Simulation summary

r2SCAN run on HfNb3V8 in P3m1 finished: states at the Fermi level = 1.26 per eV per atom
r2SCAN run on orthorhombic V3Fe5 in Cmmm finished: elastic constant (C11) = 256 GPa, elastic constant (C12) = 85.4 GPa, elastic constant (C13) = 86.5 GPa, elastic constant (C22) = 274 GPa, elastic constant (C23) = 65.2 GPa, elastic constant (C33) = 279 GPa
r²SCAN+rVV10 run on monoclinic PtN2Se2 in C2/m finished: mean phonon frequency (Pt) = 151 cm-1, mean phonon frequency (N) = 463 cm-1, mean phonon frequency (Se) = 179 cm-1
HSE12s run on orthorhombic TaCuGaAl in Pmmm (remark: without LO-TO splitting) finished: highest zone-center phonon frequency = 352 cm⁻¹
r²SCAN+rVV10 run on rhombohedral Ba3Cr2O8 (barium chromate(V)) in R-3m finished: volume = 15.4 Å³ per atom [experimental value: volume = 15.74 Å³/atom (diffraction)]
r2SCAN run on BaMnH9 in P63/mmc finished: calculated band gap = 3.46 eV
r2SCAN run on La2Au6Sn in P-3m1 finished: electrons per atom (filled shells, La 5d) = 2.1, band centre from the Fermi level (filled shells, La 5d) = -3.08 eV, electrons per atom (filled shells, La 4f) = 0.2, band centre from the Fermi level (filled shells, La 4f) = -2.51 eV, electrons per atom (filled shells, Au 5d) = 9.6, band centre from the Fermi level (filled shells, Au 5d) = -4.72 eV
r2SCAN run on monoclinic ordered Sn0.0625Ge0.0625Si0.875 in Cm finished: lattice constant a = 6.764 Å, lattice constant b = 3.906 Å, lattice constant c = 25.66 Å
HSE06+D3 run on titanium dioxide-OI in Pbca finished: formation energy = -3.15 eV per atom [experimental value: formation enthalpy = -941.8 kJ/mol (brookite, 298 K)]
r²SCAN+rVV10 run on amorphous aluminum titanium oxide (Al0.76Ti0.24O1.62) (remark: a learned potential made the glass; this method failed its lab check; its conductivities tend to be low) finished: Allen-Feldman thermal conductivity (100 K) = 0.547 W/(m K), Allen-Feldman thermal conductivity (150 K) = 0.865 W/(m K), Allen-Feldman thermal conductivity (200 K) = 1.11 W/(m K), Allen-Feldman thermal conductivity (250 K) = 1.29 W/(m K), Allen-Feldman thermal conductivity (400 K) = 1.60 W/(m K), Allen-Feldman thermal conductivity (500 K) = 1.70 W/(m K)
r²SCAN with HSE06 band edges run on orthorhombic AlTaO4 (aluminum tantalate) in Pbcn, oxygen-site vacancy, site 8d at 0.23 0.19 0.08 (remark: further charges may be stable) finished: emission width at 300 K (hole capture at charge +1) = 0.70 eV
r2SCAN run on hexagonal Ca3AgAl3Sn2 in P-62m finished: unscreened plasma energy of free electrons = 2.92 eV, least unscreened plasma energy over polarisations = 2.85 eV, lowest plasmon = 13.10 eV, plasmonic quality −ε1/ε2 at 633 nm = 0.05, sunlight absorbed by an opaque piece = 42 %, daylight through a 10 nm film = 20 %